[r2SCAN+U] orthorhombic Ni2MgO4 (No. 74): net magnetic moment μ = 0.00 μB/atom
[r2SCAN+rVV10] trigonal V2OBr2 (No. 164): theoretical density = 5.26 g/cm3, E_coh = 4.65 eV atom⁻¹
[HSE06, with the vacuum from r2SCAN+rVV10] PaCBr (P4/nmm), (001) surface: surface HSE06 ionization potential = 5.50 eV, depth of the HSE06 conduction band edge below the vacuum level at the most stable surface = 3.88 eV
[HSE06 hybrid DFT] alpha-tin monosulfide (No. 62): calculated lowest direct bandgap = 1.48 eV [measured: smallest direct gap = 1.3 eV (alpha-SnS, orthorhombic Pnma, single crystal, 300 K, spectroscopic ellipsometry)]
[HSE06+D3] orthorhombic InTeI (No. 58): atomic volume = 36.0 Å^3/atom [measured: InTeI (P21/c): volume = 38.96 Å³/atom (diffraction)]
[DFT (PBEsol)] trigonal lanthanum oxyselenide (No. 164), under uniaxial strain of +1.5% in the [0001] direction: lowest optical-branch frequency at the BZ center (negative for an imaginary mode) = 102.5 cm⁻¹, orientation-averaged phonon thermal conductivity at 300 K = 9.920 W/(m K), κ_L (⊥ c, 300 K) = 10.81 W/(m K), c-axis lattice thermal conductivity at 300 K = 8.145 W/(m K), orientation-averaged phonon thermal conductivity at 300 K for isotopically pure material = 10.15 W/(m K)
[Boltzmann equation in PET-MAD (on a structure that the potential relaxed and DFT didn't)] rhombohedral GaCdSbS (No. 160), temperature: 300, grain: 50: MLIP-BTE ⟨κ_lat⟩ at 300 K = 11.10 W/(m K), highest principal lattice thermal conductivity at 300 K from the Peierls–Boltzmann equation with a machine-learned force field = 11.70 W/(m K), min. principal κ_L (300 K, BTE, MLIP) = 9.80 W/(m K), κ_ph anisotropy ratio (max/min, 300 K, MLFF + BTE) = 1.20, average isotopically pure lattice thermal conductivity at 300 K (BTE, machine-learning potential) = 11.30 W/(m K), average fractional linewidth Γ/ω at T = 300 K from the phonon BTE with an ML potential = 1.1 %
[r2SCAN meta-GGA] tetragonal Fe2TlSe2 (No. 139): maximum local magnetic moment = 3.22 μ_B, spontaneous magnetization = 0.75 T, magnitude of the spin polarisation of the Fermi-level density of states = 93 %, energy of the lowest non-ferromagnetic order relative to the ferromagnetic state = 7 meV per magnetic atom
[HSE06 hybrid DFT] Ba3PbNd8Pd4O20 (Pnc2) (remark: 4f moments left out): net magnetic moment μ = 0.00 μB/atom
[VASP (PBEsol with hybrid band edges)] CuI:Li (N_Li = 10^15 cm⁻³, T_growth = 150 °C, anion share = 0.85): decimal logarithm of the hole number density per cubic centimetre = 18.58, acceptor ionization energy E_A = 0.150 eV, common logarithm of the compensating charge per cubic centimetre = 15.43, supersaturation expressed as a chemical potential difference = -0.507 eV
[HSE06 hybrid DFT] trigonal CdYSbTe (No. 156): calculated lowest direct bandgap = 1.81 eV, theoretical density = 5.75 g/cm3
[r2SCAN meta-GGA] cubic sodium thioantimonate (No. 217): high-frequency dielectric constant = 4.48
[r2SCAN meta-GGA] monoclinic VCu2CsSe4 (No. 4): formation energy per atom = -0.82 eV atom⁻¹
[r2SCAN meta-GGA] trigonal Zr2CCl2 (No. 164): α_sol (flat surface) = 51 %, localised surface plasmon Q factor (−ε_1/ε_2) for 633 nm light = 0.00, optical reflectivity at a wavelength of 633 nm = 54 %, visible light transmittance of a film 10 nm thick = 79 %
[r2SCAN meta-GGA] MnFe2C (Pnma): theoretical density = 7.53 g/cm3, E_compound − E_competing phases = 153 meV per atom, E_coh = 4.92 eV atom⁻¹, N(E_F) = 0.46 per eV per atom
[r2SCAN+U+rVV10] rhombohedral NiSnO6H6 (No. 146): maximum local magnetic moment = 1.72 μ_B, spontaneous magnetization = 0.00 T, energy of the lowest non-ferromagnetic order relative to the ferromagnetic state = -1 meV per magnetic atom
[r2SCAN meta-GGA] hexagonal AlNi3Ti3Si2 (No. 189): E_compound − E_competing phases = 39 meV per atom
[rev-vdW-DF2] Zn(OH)2 (P-3m1): formation energy per atom = -1.19 eV atom⁻¹ [measured: Zn(OH)2 (beta): formation enthalpy = -641.91 kJ/mol (298 K)]
[DFT (PBE)] KMnP (P4/nmm, #129), Rb incorporated on the K sublattice, 25% Rb doping, -1.5% biaxial strain in the (001) plane (remark: not the ground state): electronic density of states near the Fermi level (within about 0.4 eV) = 0.701 states/eV per atom, spin polarization P close to the Fermi level = -35.61 %, total spin moment per cell = 6.355 μ_B, largest local magnetic moment (spin contribution) = 1.701 μ_B
[DFT (PBEsol)] cubic NiHfSi (No. 216) (remark: without LO-TO splitting): highest phonon wavenumber at q = 0 (without LO–TO splitting) = 311 cm⁻¹
[PBE+D3(BJ)] V2TaAsS6 (Cm), sheet, 1 layer: cleavage energy E_cl = 0.53 J/m^2
[DFT (PBEsol)] monoclinic ZrPb2GeN4 (No. 8), pressurized to 20 GPa: CBM effective mass = 0.51 m₀
[r2SCAN+U, with Eu²⁺ and U = 5 eV] trigonal EuH2B2O5 (No. 157): lowest-lying empty 4f level position calculated with r2SCAN + Hubbard U = 13.2 eV, energy position of the topmost occupied 4f state from r²SCAN+U = 2.3 eV
[r2SCAN+rVV10] CsVO3 (Pm-3m): theoretical density = 6.24 g/cm3, E_compound − E_competing phases = 602 meV per atom, E_coh = 4.84 eV atom⁻¹
[r2SCAN+U] monoclinic Mo2CrLiO8 (No. 3), element: Li: average binding energy of the Li atoms = 4.73 eV atom⁻¹, V_avg for 100% Li extraction = 4.73 V, ΔV/V_0 on Li insertion (V_0 = volume of the Li-free host) = -10.2 %, energy of the fully Li-extracted structure relative to competing phases = 81 meV per atom, voltage averaged over the extraction of all lithium = 4.73 V
[r2SCAN meta-GGA] Ni6BAs2 (P-62m): theoretical density = 8.73 g/cm3, E_coh = 4.70 eV atom⁻¹, N(E_F) = 0.25 per eV per atom
[r2SCAN meta-GGA] K2PdBr3F (Amm2): formation energy per atom = -1.59 eV atom⁻¹
[HSE06 hybrid DFT] monoclinic CuTe2I (No. 14): calculated lowest direct bandgap = 1.62 eV [measured: optical gap = 1.2 eV (single crystal, 298 K, spectral reflectance)]
[r2SCAN+rVV10 with independent particles and HSE06's gap] rhombohedral Ra3B2Se6 (No. 167): independent-particle electronic dielectric constant = 4.82, Abbe number V_d = 14.6, spread in the absorption edge across light polarizations = 0.08 eV, absorption coefficient at 589 nm = 0.00 per μm
[r2SCAN meta-GGA] tetragonal lithium tetrafluoronickelate(II) (No. 139): maximum local magnetic moment = 1.68 μ_B, spontaneous magnetization = 0.00 T, energy of the lowest non-ferromagnetic order relative to the ferromagnetic state = -83 meV per magnetic atom
[r2SCAN+U] monoclinic MnNi2LiO4 (No. 13): theoretical density = 5.60 g/cm3, E_compound − E_competing phases = 57 meV per atom
[r2SCAN meta-GGA] Fe2In2Cr7S16 (Pm): atomic volume = 19.2 Å^3/atom